r²SCAN predicts that Pd5AuC2 (palladium gold carbide) (C2) (on the lattice of NiPd5C2) has a calculated band gap of 0.0 eV.
r²SCAN gives CaMg9Zn2 intermetallic (I41/amd) a quadrupole coupling size (Zn) of 7.76 MHz and a highest NQR line (Zn) of 2.08 MHz.
r²SCAN gives Sr2AuN (Cmcm) an interband ε2 (0.5 eV) of 7.2, an interband ε2 (0.75 eV) of 3.8, an interband ε2 (1 eV) of 3.9, an interband ε2 (1.25 eV) of 7.3, an interband ε2 (1.5 eV) of 13 and an interband ε2 (2 eV) of 15.
r²SCAN predicts that α-AgVO3 has a field gradient Vzz (V) of -3.24 ×10²¹ V/m², a field gradient's asymmetry (V) of 0.25, a quadrupole coupling size (V) of 4.08 MHz and a highest NQR line (V) of 0.868 MHz.
r²SCAN gives Ba-site K in BaSr intermetallic (P63/mmc) (1 in 18) a lattice constant a of 4.404 Å, a lattice constant c of 14.50 Å, a mean distance from the doped site to its 12 nearest neighbours of 4.426 Å and a change in volume per atom of 0.417 %.
r²SCAN gives Ni9CuSb2 (nickel copper antimonide) (P4/mmm) (remark: metallic, and in good metals electrons carry most of the heat) a bulk over shear modulus of 2.23, a longitudinal sound speed of 5.61 km/s, a transverse sound speed of 2.97 km/s, a mean sound speed of 3.32 km/s, a Debye temperature of 432 K and a minimum lattice thermal conductivity of 1.2 W/(m K).
In the lab, BaHgS2 (Pmc21) shows a volume of 27.86 Å³/atom (296 K, diffraction). r2SCAN+rVV10 gives BaHgS2 (Pa-3) a volume of 30 Å³/atom.
r²SCAN gives Ba3Sc2Cr2As2O5 (I4/mmm) an energy of formation of -2.5 eV/atom.
HSE12 gives AlIr2Cu21 intermetallic (P2/m) a volume of 12 Å³/atom.
r²SCAN gives YCuAs (P63/mmc) a density of 6.662 g/cm³, a mean distance to the nearest neighbour of 2.578 Å, a lattice constant a of 4.034 Å, a lattice constant c of 8.043 Å and a mean distance from the Cu site to its 3 nearest neighbours of 2.329 Å.
GGA-PBEsol predicts that GdAsO4 (I41/a) has a hole mass (harmonic mean over directions) of 1.892 m_e and a largest spin moment on one atom of 6.888 μB.
r²SCAN gives La3Ni2Zn9 intermetallic (Immm) an absorption of a small sphere in water (400 to 700 nm) of 18 μm²/μm³ and an absorption of a small sphere in water (700 to 1350 nm) of 4.8 μm²/μm³.
HSE predicts that the (100) face of Mn3Pd7 intermetallic (C2/m) (13.6 Å film) (remark: not the ground state) has a calculated band gap of 0.0 eV.
r2SCAN+U gives Ba6Co11Ga2O26 (barium cobalt gallium oxide) (P-3m1) an electron mass (in the ab plane) of 6.0 m_e.
r²SCAN gives Hf2AlSn intermetallic (P21/m) a plasma frequency of 3.48 eV, a rms Fermi velocity of 4.70 ×10⁵ m/s, a resistivity times mean free path of 20.0 ×10⁻¹⁶ Ω m², a lowest plasma frequency of 2.78 eV, a highest plasma frequency of 4.28 eV and a resistivity times mean free path along best axis of 12.9 ×10⁻¹⁶ Ω m².
GGA-PBEsol predicts that CsSbO2 (C2/c) has a volume of 23 Å³/atom.